DFT results

1. hexagonal GaN(10-10)/SrO2(001) interface: r2SCAN+rVV10 with HSE06 band edges valence-band edge of the film above that of the substrate 1.13 eV, conduction-band edge of the film above that of the substrate -0.375 eV
2. RuSb (Pnma), +0.8% biaxial strain parallel to (010): DFT-r2SCAN average volume per atom 19 Å³/atom [observed: unstrained RuSb (Pnma): volume 18.15 Å³/atom (diffraction)]